First-principles data

Calculations on CsCuS4 in C2/c with DFT-HSE06 yield a calculated E_gap of 2.28 eV.
Calculations on CsGa3 in I-4m2 with G0W0 with spin-orbit coupling yield a calculated E_gap of 0.48 eV.
With DFT-r2SCAN, we obtain for SrLaCuTiO6 in F-43m a calculated E_gap of 1.25 eV.
With DFT-PBE, we obtain for W2RuCu in I4/mmm a calculated E_gap of 0.00 eV.
Calculations on Al3C2N3 in Cm with DFT-PBE yield a calculated E_gap of 0.89 eV.
With DFT-r2SCAN, we obtain for Zr6PtCd in Pm-3 a calculated E_gap of 0.00 eV.
With DFT-PBE, we obtain for V6SiAs in Pm-3 a calculated E_gap of 0.00 eV.
Calculations on a 2D form of HfSnS2Se2 (isotropic in-plane strain of -1.5%) with DFT-PBE yield a calculated E_gap of 0.00 eV.
With DFT-HSE06, we obtain for Ca7Mg5Te4O24 in P1 a calculated E_gap of 5.11 eV.
With DFT-PBE, we obtain for Ba4CdSi6 in P-6m2 a calculated E_gap of 0.00 eV.
With GW (G0W0 from PBE), we obtain for lithium iodide (LiI) in P6_3mc ([11-20]–[0001] shear strain: +4.5%) (remark: doubtful: the cells may differ in a second way, such as a distortion that only some of them made, so their differences needn't come from the stated change) a calculated E_gap of 6.27 eV. Measurements on LiI (P63mc) find an optical gap of 6.12 eV (film, exciton spectrum).
With r2SCAN+U, we obtain for lithium iron(III) oxide (LiFeO2) in P-31m a calculated E_gap of 1.78 eV.
Calculations on KZnSb in P-6m2 (under biaxial strain of +1.5% in the (0001) plane) with GW (G0W0 from PBE) yield a calculated E_gap of 0.96 eV.
With r2SCAN+U, we obtain for Rb3Mn2F9 in C2 a calculated E_gap of 1.46 eV.
Calculations on WMo3S8 in P-6m2 (under biaxial strain of -1.6% in the (0001) plane) with HSE06@PBE yield a calculated E_gap of 1.44 eV.
Calculations on Ni4Mn5F18 in P321 with DFT-HSE06 yield a calculated E_gap of 4.67 eV.
Calculations on K2MgTiO4 in P2/m with DFT-HSE06 yield a calculated E_gap of 4.11 eV.
With r2SCAN+rVV10, we obtain for mercury(II) metavanadate (HgV2O6) in P-1 a calculated E_gap of 2.52 eV.
With DFT-r2SCAN, we obtain for TlCr5Te8 in C2/m a calculated E_gap of 0.00 eV.
With HSE06@PBE, we obtain for layered hexagonal MgMoN2 (under 8 GPa) a calculated E_gap of 1.42 eV.
With GW (G0W0 from PBE), we obtain for 3C-silicon carbide in F-43m (under 9 GPa) a calculated E_gap of 2.14 eV. In the lab, SiC (β (cubic, 3C), F-43m) at ambient pressure shows a band gap of 2.3 eV.
With DFT-PBEsol, we obtain for rocksalt sodium bromide in Fm-3m a calculated E_gap of 4.06 eV. Experiment gives NaBr (Fm-3m) a band gap of 7.1 eV.
Calculations on tungsten(VI) dichloride dioxide (WO2Cl2) in Fmm2 with G0W0 with spin-orbit coupling yield a calculated E_gap of 4.06 eV. As measured, WO2Cl2 (Cc) has a band gap of 2.8 eV (UV-vis diffuse reflectance).
Calculations on Nb2VRe in P2/m ([010] axis strained uniaxially by -1%) with rev-vdW-DF2 yield a calculated E_gap of 0.00 eV.
Calculations on zincblende gallium arsenide in F-43m ([110] axis strained uniaxially by +1.2%) with DFT-r2SCAN yield a calculated E_gap of 0.84 eV. In the lab, unstrained GaAs (cubic, F-43m) shows a band gap of 1.4 eV (298 K).
With HSE06@PBE, we obtain for RbAgBr2 in P4/mmm a calculated E_gap of 2.36 eV.
With DFT-r2SCAN, we obtain for Fe2Ga5Ge in Pnnm a calculated E_gap of 0.00 eV.
Calculations on Ga3AsS3 in Amm2 with DFT-HSE06 yield a calculated E_gap of 2.22 eV.
With DFT-PBE, we obtain for Be2TeS in P-4m2 a calculated E_gap of 1.67 eV.
With DFT-r2SCAN, we obtain for K2GeAs2 in Ibam a calculated E_gap of 1.13 eV.
Calculations on ScCr2Ga in Fm-3m with DFT-HSE06 yield a calculated E_gap of 1.07 eV.
Calculations on La3AlO6 in Cmc2_1 with r2SCANh yield a calculated E_gap of 5.61 eV.